We ran r²SCAN+U on KBaVF₆ (P3m1, No. 156) and found that its electron density-of-states effective mass is 15 m_0, its 300 K effective density of conduction-band states N_C is 1.4e+21 cm^-3, its energy separation to the next conduction band of the same spin is 2.17 eV, its energy offset to the CBM of the other spin channel is 1.18 eV, its hole effective mass is 18 m_0 and its DOS effective mass m*_DOS (holes) is 15 m_0.
When holes in BaSrTi2O6 (P4/mmm) is calculated with r²SCAN + SOC, the S (900 K, doping 1e+18 cm⁻³) is 851 uV/K, the S (900 K, doping 1e+19 cm⁻³) is 653 uV/K, the S (900 K, doping 1e+20 cm⁻³) is 455 uV/K and the S (900 K, doping 1e+21 cm⁻³) is 258 uV/K.
We ran r²SCAN with HSE06 band edges on chlorine on the sulfur site (Cl_S) in BaAl₄S₇ (Pmn2₁, No. 31) (site 2a at 0 0.86 0.52) (remark: further charges may be stable) and found that its (+/-) transition level above the valence band is 3.57 eV and its (+/-) transition level below the conduction band is 0.59 eV.
When LiLaAu₂Zn₂ (C2/m, No. 12) is calculated with r²SCAN, the D_calc is 9.371 g/cc, the average distance from each atom to its closest neighbor is 2.761 angstrom, the lattice parameter a is 7.809 angstrom, the b is 4.508 angstrom, the lattice parameter c is 6.751 angstrom and the β angle of the conventional unit cell is 90.01 deg.
When CaPdCuGa (R3m, No. 160) is calculated with r²SCAN, the DOS at E_F is 0.45 per eV per atom.
When 1L SnO on a TaSe₂ electrode is calculated with r²SCAN+rVV10 with HSE06 band edges (remark: this method failed a lab check: a barrier's change between two contacts, against spectra), the n-type Schottky barrier is 3.03 eV and the p-type Schottky barrier is 0.960 eV.
When a vacant bromine site (Va_Br) in C₁₂H₁₂Br₂CdN₂O₂ (P-1, No. 2) (in equilibrium with the phases into which the crystal would decompose) is calculated with r²SCAN+rVV10 with HSE06 band edges (remark: further charges may be stable), the formation energy with the Fermi level at midgap is 0.51 eV.
When Ba₃P₄O₁₃ (P-1, No. 2) is calculated with r²SCAN, the enthalpy of formation is -2.89 eV atom⁻¹.
When Zr₂Nb₁₂N (P4mm, No. 99) (spin-orbit: if heavy) is calculated with r²SCAN with the coupling to phonons, the r2SCAN electronic specific heat coefficient γ, including any spin-orbit correction is 101.24 mJ/(mol K²).
When HfTi₂Ni₂Pd₂As₄ (Pm, No. 6) is calculated with r²SCAN, the average atomic basin volume of hafnium from Bader analysis is 13.1 Å³, the average atomic basin volume of titanium from Bader analysis is 10.5 Å³, the average atomic basin volume of nickel from Bader analysis is 12.4 Å³, the average atomic basin volume of palladium from Bader analysis is 18.1 Å³ and the average atomic basin volume of arsenic from Bader analysis is 20.3 Å³.
When monolayer Bi2Se3 on Al(111) is calculated with r²SCAN+rVV10, the unrelaxed interfacial cleavage energy is 0.506 J m-2, the interfacial spacing is 2.833 angstrom, the work function Φ of the contact is 4.136 eV and the ΔE_vac on adding the sheet is 0.463 eV.
We ran r²SCAN+rVV10 on La₃RuI₃ (P2₁/m, No. 11) and found that its DOS at E_F with SOC is 0.15 per eV per atom.
We ran r²SCAN on Y₂O₃ (R-3c, No. 167) and found that its effective mass of electrons in the (001) plane is 0.66 m_0 and its m_e*[001] is 0.45 m_0.
When BaMg₂Pd₃ (P6/mmm, No. 191) is calculated with r²SCAN, the unsigned quadrupole coupling constant (QCC) of Mg is 10.2 MHz, the position of the highest-frequency peak in the magnesium NQR spectrum is 3.07 MHz, the EFG V_zz (Pd) is -9.77 ×10²¹ V/m², the η_Q(Pd) is 0.41, the unsigned quadrupole coupling constant (QCC) of Pd is 156 MHz and the position of the highest-frequency peak in the palladium NQR spectrum is 45.4 MHz.
We ran r²SCAN on Sc₂IrPd (P4/mmm, No. 123) and found that its maximum ρλ over the transport axes is 15.7 ×10⁻¹⁶ Ω m².
We ran r²SCAN+U on Ba2CrF6 (P21/c) and found that its net spin moment is 0.00 Bohr magnetons per atom.
We ran r²SCAN with HSE06 band edges on nitrogen on the oxygen site (N_O) in Ca₂Ta₂O₇ (C2/m, No. 12) (site 2c at 0 0 0.5) (remark: further charges may be stable) and found that its (3+/2+) triple donor level below the conduction band is 6.17 eV, its (2+/0) transition level above the valence band is 1.65 eV, its (2+/0) transition level below the conduction band is 4.60 eV, its (0/-) acceptor level above the valence band is 2.30 eV and its (0/-) acceptor level below the conduction band is 3.95 eV.
We ran GGA-PBEsol on A15 Cr₃Ga and found that its enthalpy of formation is -0.08 eV atom⁻¹. Experiment gives it a formation enthalpy of -47.1 kJ/mol, or -0.122 eV per atom (by high-temperature direct synthesis calorimetry).
We ran r²SCAN on FeRuRhSn (F-43m, No. 216) and found that its magnetisation μ_0M is 0.92 T and its spin polarization at the Fermi level is -30 %.
When ScAuSi (P-6m2, No. 187) is calculated with r²SCAN + SOC (remark: The undoped crystal's own electrons and holes change the coefficient by 10 μV/K or more up to 10²⁰ per cm³ at 300 K, up to 10²⁰ at 600 K and up to 10²⁰ at 900 K, and the second set's often at heavier doping and lower temperature too. Those values, of which some even have their sign reversed, hang on the overlap, and on giving electrons and holes the same relaxation time. r2SCAN can close a real gap. HSE06 gives these bands no gap), the ratio of a-axis electrical conductivity to relaxation time at 300 K without doping is 49 ×10¹⁸ per Ω m s, the ratio of a-axis electrical conductivity to relaxation time at 600 K without doping is 54 ×10¹⁸ per Ω m s, the ratio of a-axis electrical conductivity to relaxation time at 900 K without doping is 62 ×10¹⁸ per Ω m s, the conductivity-to-relaxation-time ratio (undoped, c direction, 300 K) is 29 ×10¹⁸ per Ω m s, the conductivity-to-relaxation-time ratio (undoped, c direction, 600 K) is 27 ×10¹⁸ per Ω m s and the conductivity-to-relaxation-time ratio (undoped, c direction, 900 K) is 28 ×10¹⁸ per Ω m s.
We ran r²SCAN on BeS (P42/mnm) and found that its max. phonon frequency is 716 cm^-1, its highest LO phonon frequency at Γ is 716 cm^-1, its phonon band centre is 393 cm^-1, its first-moment Debye temperature is 753 K, its max. phononic bandgap width is 58 cm^-1 and its phonon zero-point energy E_ZP is 73.0 meV per atom.
When Sc₄Zn₂InGa (R-3m, No. 166) is calculated with r²SCAN, the DOS at E_F is 0.68 per eV per atom.
When a SrPtAuSn₂(100) slab (P4/nmm, No. 129) (9.4 Å film) is calculated with r²SCAN, the specific surface energy is 0.78 J m-2.
We ran r²SCAN on YPd₂Sn₂ (P4/nmm, No. 129) and found that its electron occupation of the 5p subshell per tin atom is 2.8 and its band center ε_5p − E_F of occupied Sn states is -3.19 eV.